SevenNet-l3i5 (machine-learned potential) predicts that CoPt₃Ni₄ (C2/m) has a cell volume per atom of 13.0 Å³/atom.
r²SCAN+D4 predicts that GdPdBi (F4̄3m) has a cell volume per atom of 25.1 Å³/atom.
r2SCAN predicts that Nb₃Ga (P4₂/n) has a cell volume per atom of 17.6 Å³/atom. Experiment gives Nb3Ga (Pm-3n) a volume of 17.21 Å³/atom (diffraction).
r²SCAN+rVV10 gives Ba₃SmInS₆ (R3̄c) a cell volume per atom of 26.8 Å³/atom. In experiments on Ba3SmInS6 (R-3c), the volume is 26.45 Å³/atom (153 K, diffraction).
r2SCAN gives Ca₂HfRh₄As₃ (P4̄m2) a cell volume per atom of 18.2 Å³/atom.
r2SCAN predicts that Cd₂SeO (Cm) has a cell volume per atom of 20.9 Å³/atom.
BEEF-vdW gives TaNi₆Ga (P4/mmm) a cell volume per atom of 12.1 Å³/atom.
r²SCAN+rVV10 gives La₈As₅S₃ (R3̄m) a cell volume per atom of 27.9 Å³/atom.
PBEsol gives NiAu₃ (P4/mmm) (-1.5% biaxial strain in the (001) plane) a cell volume per atom of 15.3 Å³/atom.
r2SCAN gives Mg₂Ga₄Ge (I4/mmm) a cell volume per atom of 18.8 Å³/atom.
PBEsol gives Ir2Ga5 (C2/c) (-2% uniaxial strain along [010]) a cell volume per atom of 15.8 Å³/atom.
r²SCAN+rVV10 predicts that Ac₄Pd₂ThTe₈ (I4̄) has a cell volume per atom of 33.2 Å³/atom.
r2SCAN predicts that Mg₅Al₆O₁₄ (P1̄) has a cell volume per atom of 9.4 Å³/atom.
r²SCAN+D3(BJ) gives MgPtO₃ (P6₃22) a cell volume per atom of 11.3 Å³/atom.
r²SCAN+U predicts that Sr3NpO6 (R-3) has a cell volume per atom of 17.4 Å³/atom.
HSE06 predicts that CuIrAl₄ (P4/mmm) (1 + 1 superlattice) has a cell volume per atom of 16.5 Å³/atom.